| crystal | space group | case | functional | volume [Å³/atom] | measured |
|---|---|---|---|---|---|
| AgCd2AlS4 (silver cadmium aluminum sulfide) | I-42m | - | r2SCAN+rVV10 | 22.9 | - |
| Cu7Ge (copper germanide) | Fm-3m | - | DFT-r2SCAN | 11.8 | - |
| WReS3Se | P3m1 | - | rVV10 | 19.0 | - |
| AuTlBr4 (gold thallium bromide) | C2/m | - | vdW-DF-C09 | 29.9 | - |
| ScMnCoSi2 | I-4m2 | - | DFT-r2SCAN | 14.3 | - |
| NaMnICl2 | P21/m | - | r2SCAN+U+rVV10 | 32.1 | - |
| CuBiSb2 (copper bismuth antimonide) | P-3m1 | - | r2SCAN+rVV10 | 25.3 | - |
| BaMnWO6 (barium manganese tungsten oxide) | P312 | uniaxially strained by -1% along [11-20] | DFT-HSE06 | 14.3 | - |
| VNiPd14 intermetallic | P4/mmm | - | DFT-r2SCAN | 14.6 | - |
| Hf7AlC2N2 | Pmm2 | biaxially strained by +3% in the (001) plane | DFT-PBEsol | 15.6 | - |
| NaSrCoH6 | F-43m | - | DFT-r2SCAN | 10.5 | - |
| SrInO2(NO2) | P-1 | - | DFT-r2SCAN | 13.8 | - |
| KBa2Nb3O10 | P4/mmm | - | DFT-r2SCAN | 15.3 | - |
| MgZn7S5Se3 | P3m1 | - | DFT-PBEsol | 20.8 | - |
| Co8PdS8 | Fm-3m | - | DFT-r2SCAN | 14.4 | - |
| NaYbS2 (sodium ytterbium sulfide) | R-3m | - | DFT-HSE06 | 22.0 | volume 22.07 Å³/atom (diffraction) |
| Au6GaSn intermetallic | R-3 | - | DFT-r2SCAN | 18.7 | - |
| antifluorite Rb2O | Fm-3m | - | PBE0 | 25.8 | volume 25.52 Å³/atom (diffraction) |
| Sr4Ga2O7 (strontium gallium oxide) | P21/c | - | DFT-r2SCAN | 15.4 | - |
| LaY5Sc2O12 (lanthanum yttrium scandium oxide) | P1 | - | DFT-PBEsol | 14.2 | - |
| C10H9Cl3IO4S4 | P-1 | - | r2SCAN+rVV10 | 13.5 | - |
| seifertite (SiO2) | Pbcn | - | optB86b-vdW+U | 7.8 | SiO2 (P3221): volume 12.57 Å³/atom (diffraction) |
| B20 PtAl | P213 | -0.8% uniaxial strain along [001] | PET-MAD-S 1.6 (machine-learned potential) | 14.5 | - |
| Ga7P5As2 | I-4m2 | - | DFT-PBEsol | 20.8 | - |
| Y2MnPt3Si4 (yttrium manganese platinum silicide) | P-4m2 | - | DFT-r2SCAN | 17.1 | - |
| Mg5Se2Te3 | I-4m2 | -1.6% uniaxial strain along [001] | TM | 29.9 | - |
| Na5V3Cl12 (sodium vanadium chloride) | P-62m | - | r2SCAN+U | 21.9 | - |
| Sr2Au2PAs | P-6m2 | - | DFT-r2SCAN | 24.0 | - |
| CaHfSi2O7 | C2 | - | DFT-r2SCAN | 12.3 | - |
| Mg2FeO4 (magnesium iron oxide) | Cmmm | - | r2SCAN+U | 10.2 | - |
| Sr2FeAlO6 (strontium iron aluminum oxide) | P4/mmm | - | r2SCAN+U | 11.1 | - |
| Zr3TiN (zirconium titanium nitride) | Pm-3m | - | DFT-r2SCAN | 18.3 | - |